First-principles data

r²SCAN gives FeB4 [Pnnm] a Drude plasma energy ħΩ_p of 2.91 eV, a vF,rms of 2.84 ×10⁵ m/s, a ρ0 × λ of 19.3 ×10⁻¹⁶ Ω m², a min. plasma freq. of 2.38 eV, a largest principal value of ωp of 3.25 eV and a ρ0λ along the best axis of 16.9 ×10⁻¹⁶ Ω m². r²SCAN+U predicts that triclinic Li3Co(BO3)2 [P-1, no. 2] has an electron density-of-states effective mass of 22 mₑ, an effective density of states for electrons at T = 300 K of 2.6e+21 cm^-3, an energy of the next same-spin conduction band above the lowest conduction band of 0.01 eV, a hole effective mass of 22 mₑ, a hole DOS mass mdh of 18 mₑ and an effective density of states in the valence band at 300 K of 2e+21 cm^-3. HSE06 + SOC gives monoclinic RhSbAs [P2_1/c, no. 14] an intrinsic thermopower at 300 K with a scattering rate proportional to the density of states of -130 μV/K, an intrinsic thermopower at 600 K with a scattering rate proportional to the density of states of -84 μV/K and an intrinsic thermopower at 900 K with a scattering rate proportional to the density of states of -21 μV/K. r²SCAN gives KSc3Se4 [P63/mmc] a compression modulus of 60 GPa. HSE predicts that tetragonal LaAu2Zn2B [P4/mmm, no. 123] has a calculated E_gap of 0.00 eV. HSE predicts that monoclinic CdHgZn2Te4 [Cm, no. 8] has an a of 16.63 Å, a lattice parameter b of 4.477 Å, a length of lattice vector c of 7.781 Å, a density ρ of 6.172 g/cm^3, an average nearest-neighbor distance ⟨dNN⟩ of 2.711 Å and a conventional-cell β of 117.6 degrees. r²SCAN+U gives triclinic Co3OF5 [P-1, no. 2] an effective density of states in the valence band at 300 K of 7.2e+20 cm^-3, a separation of the two highest valence bands in the VBM spin channel of 0.02 eV and an energy spacing ΔE between the α- and β-spin valence-band tops of 0.10 eV. r²SCAN+U+rVV10 gives CrTiF8 [Cmm2] a density ρ of 3.55 g/cm^3 and a formation energy with respect to competing phases of 18 meV per atom. r²SCAN gives Nowotny–Juza LiMgAs a second-order elastic constant C11 of 103 GPa, a second-order elastic constant C12 of 24.3 GPa and a second-order elastic constant C44 of 41.9 GPa. r²SCAN gives trigonal Cd2HgS2Te [P3m1, no. 156] a density ρ of 5.965 g/cm^3, an average nearest-neighbor distance ⟨dNN⟩ of 2.589 Å, an a of 4.325 Å, a length of lattice vector c of 10.61 Å and a ⟨d⟩ from the Hg site to its 4 NNs of 2.669 Å. HSE06 + SOC gives holes in orthorhombic TiSn7O16 [Immm, no. 71] a Seebeck coefficient at 300 K and a carrier concentration of 1e+18 cm⁻³ of 547 μV/K, a Seebeck coefficient at 300 K and a carrier concentration of 1e+19 cm⁻³ of 350 μV/K, a Seebeck coefficient at 300 K and a carrier concentration of 1e+20 cm⁻³ of 166 μV/K and a Seebeck coefficient at 300 K and a carrier concentration of 1e+21 cm⁻³ of 50 μV/K. AM05 gives monoclinic Ca2CdC3N6 [C2/m, no. 12] an E_form of -0.61 eV per atom. WC predicts that ε-nickel nitride (+2.4% biaxial strain in the (10-10) plane, other dimensions held) has a calculated E_gap of 0.00 eV. r²SCAN predicts that tetragonal Li2CdSiS4 [I-4, no. 82] has an electron effective mass of 0.40 mₑ. SevenNet-0 (machine-learned potential) predicts that Cs2RhI5 [P4/mmm] has a lowest zone-center optical phonon frequency (negative if imaginary) of -67.86 cm^-1. r²SCAN gives tetragonal Al2CS [I-42d, no. 122] a lowest zone-center optical phonon frequency (negative if imaginary) of 201.5 cm^-1, a mean κ_lat (T = 300 K) of 63.31 W/m-K, a κph(300 K) perpendicular to the c axis of 62.30 W/m-K, a κL,c(300 K) of 65.32 W/m-K and an average κL at 300 K (isotopically pure) of 64.55 W/m-K. r²SCAN gives rhombohedral ScPuO4 [R-3m, no. 166] an E_hull of 20 meV per atom, an E_coh per atom of 6.48 eV per atom, a density ρ of 8.42 g/cm^3 and a formation energy E_f calculated with spin–orbit coupling (SOC) of -3.427 eV per atom. rSCAN gives a neutral Ga antisite on the In site in rhombohedral Mg2In3GaO8 [R-3m, no. 166] (56-atom cell) a calculated maximum bandgap in the neighbourhood of the Fermi energy of 2.645 eV and a calculated energy gap between occupied and unoccupied states of 2.645 eV. SevenNet-0 (machine-learned potential) predicts that monoclinic Na2SnCl4F2 [C2/m, no. 12] (remark: doubtful: the cell and its end members may not have kept one structure) has an enthalpy of mixing ΔH_mix from the P-31m end members Na2SnF6 and Na2SnCl6 of 24.39 meV per atom. r²SCAN gives LaRh6GeAs3 [P-6m2] an As 4p PDOS per atom integrated over occupied states of 3.3 and an occupied As 4p band center relative to the Fermi level of -4.80 eV. r²SCAN+D3(BJ) gives trigonal TaSn3S4Se4 [P3m1, no. 156] a lowest zone-center optical phonon frequency (negative if imaginary) of 58.62 cm^-1. r²SCAN gives La2Si2O7 [P-1] a volume per atom of 13.7 Å3/atom. When La2Si2O7 (P41) is measured, the volume is 13.14 Å³/atom (diffraction). r²SCAN predicts that cubic Cr3Rh(110) [Pm-3n, no. 223] (terminated by a half layer of Rh, with Cr beneath) has a change in distance of the outermost Rh atoms from the slab midplane on relaxation of -0.13 Å. r²SCAN+rVV10 predicts that rhombohedral CrSnV3Te8 [R3m, no. 160] has a second-order elastic constant C11 of 75.0 GPa, a second-order elastic constant C12 of 25.5 GPa, a second-order elastic constant C13 of 27.2 GPa, a second-order elastic constant C33 of 86.9 GPa, a second-order elastic constant C44 of 19.3 GPa and a second-order elastic constant C14 of 5.0 GPa. r²SCAN+rVV10 gives monoclinic HPO3 [P2_1/c, no. 14] an electron density-of-states effective mass of 0.61 mₑ, an effective density of states for electrons at T = 300 K of 1.2e+19 cm^-3, a splitting between the lowest and second-lowest conduction bands of 0.66 eV, a hole effective mass of 3.3 mₑ, a hole DOS mass mdh of 11 mₑ and an effective density of states in the valence band at 300 K of 8.6e+20 cm^-3. r²SCAN gives LaScNi2Al4 [Amm2] a shear modulus μ of 44.7 GPa, a Young's modulus of 114 GPa, a Poisson's ratio σ of 0.27, a density ρ of 4.77 g/cm^3, a bulk modulus of elasticity of 76.4 GPa and an elastic anisotropy index Aᵁ of 1.7. GGA-PBEsol predicts that rhombohedral BaIrH6 [R-3m, no. 166] (remark: without LO-TO splitting) has a highest optical phonon frequency at Γ of 2089 cm^-1. r²SCAN gives Y6SnP3S2 [C2/m] a reflectance dip wavelength of 580 nm and a reflectivity at the dip of 27 %. GGA-PBEsol predicts that Cu2MnSn [Fm-3m] (spins up-up-down-down) has a magnetic moment per atom of 0.00 μB/atom. In experiments on Cu2MnSn (Fm-3m), the saturation moment per atom is 1.02 μB (printed as average moment per Mn atom). r²SCAN gives hexagonal Y3Mg3IrCuZn [P-6, no. 174] (remark: metallic, and in good metals electrons carry most of the heat) a Pugh's ductility index (B/G) of 2.58, a longitudinal wave velocity of 4.20 km/s, a speed of sound (transverse waves) of 2.12 km/s, a mean sound velocity vm of 2.38 km/s, a ΘD of 254 K and a κL,min of 0.61 W/m-K. r²SCAN+rVV10 shifted to the HSE06 gap gives monoclinic K3Ce2AcSe6 [C2/m, no. 12] a photon energy hν at the 1 per micron onset of direct absorption of 3.31 eV, a calculated absorption threshold measured from the band-gap energy of 0.21 eV, a photon energy hν at the 10 per micron onset of direct absorption of 5.11 eV, an α at 589 nm (direct transitions only) of 0.00 per μm and an ideal solar cell efficiency η (thickness L = 0.5 μm, direct absorption) of 1.1 %. WC gives rhombohedral NaLuSb2O6 [R3, no. 146] (remark: doubtful: it relaxed to a cell whose proportions differ from the given one's by over 8%) a volume per atom of 14.0 Å3/atom.